Computed values

r2SCAN gives orthorhombic VFe2Pt6 [Fmmm, #69] a μ_0M_s of 0.53 T and a spin polarisation at the Fermi level of -43 %.
r²SCAN+U gives Li3Fe2Cl8 [C2/m] a μ_0M_s of 0.37 T and a spin polarisation at the Fermi level of -100 %.
r²SCAN+U predicts that La2CoMnO6 [P21/c] has a μ_0M_s of 0.59 T. As measured, La2CoMnO6 (P21/c) has a saturation moment per atom of 0.568 μB (powder, 5 K, vibrating-sample magnetometry at 5 T).
r2SCAN gives hexagonal Ti6ZnBi [P-6m2, #187] a μ_0M_s of 0.027 T and a spin polarisation at the Fermi level of 18 %.
r2SCAN predicts that cubic Cu6ScO8I [Fm-3m, #225] has a μ_0M_s of 0.25 T and a spin polarisation at the Fermi level of 100 %.
r2SCAN predicts that MoFe2 Laves phase [P63/mmc, #194] has a μ_0M_s of 1.60 T and a spin polarisation at the Fermi level of 0.0 %.
r²SCAN+rVV10 gives triclinic NaAg2NpCl8 [P-1, #2] a μ_0M_s of 0.075 T and a spin polarisation at the Fermi level of 100 %.
r²SCAN+U predicts that triclinic La4V5Si4O22 [P-1, #2] has a μ_0M_s of 0.25 T.
r²SCAN+rVV10 gives monoclinic Rb3NpCl7 [Cm, #8] a μ_0M_s of 0.096 T.
r2SCAN predicts that tetragonal HfCuAu [I4mm, #107] has a μ_0M_s of 0.068 T and a spin polarisation at the Fermi level of 22 %.
r²SCAN+rVV10 gives triclinic C9H10EuNO12 [P-1, #2] a μ_0M_s of 0.21 T.
r2SCAN gives rhombohedral Li4Mn3HfS8 [R-3m, #166] a μ_0M_s of 0.16 T and a spin polarisation at the Fermi level of 26 %.
r²SCAN+U predicts that monoclinic BeVF5 [C2/c, #15] has a μ_0M_s of 0.28 T.
r²SCAN+U gives monoclinic Ce4CIBr4 [C2/m, #12] a μ_0M_s of 0.066 T and a spin polarisation at the Fermi level of 2 %.
r²SCAN+rVV10 gives tetragonal Rb4NbO4 [I-4, #82] a μ_0M_s of 0.031 T and a spin polarisation at the Fermi level of 49 %.
r2SCAN predicts that monoclinic Tl2MnTi2S6 [C2/m, #12] has a μ_0M_s of 0.23 T.
r²SCAN+U gives 2H-silver nickelate [P63/mmc, #194] a μ_0M_s of 0.25 T and a spin polarisation at the Fermi level of 100 %.
r2SCAN predicts that orthorhombic Y3InGe2 [Pnma, #62] has a μ_0M_s of 0.032 T and a spin polarisation at the Fermi level of 6 %.
r2SCAN predicts that orthorhombic FePdPt14 [Amm2, #38] has a μ_0M_s of 0.39 T and a spin polarisation at the Fermi level of -7 %.
r2SCAN predicts that monoclinic Zr4Fe2Al5 [P2/m, #10] has a μ_0M_s of 0.17 T and a spin polarisation at the Fermi level of 13 %.
r2SCAN predicts that orthorhombic Cr5Mn6Al [Cmmm, #65] has a μ_0M_s of 0.50 T and a spin polarisation at the Fermi level of -7 %.
r2SCAN gives monoclinic AuPu(PO4)2 [C2/m, #12] a μ_0M_s of 0.17 T and a spin polarisation at the Fermi level of 100 %.
r2SCAN gives monoclinic Li2Tl2US4 [C2/m, #12] a μ_0M_s of 0.11 T.
r2SCAN predicts that tetragonal Rb2TlIrO4 [I-4m2, #119] has a μ_0M_s of 0.15 T.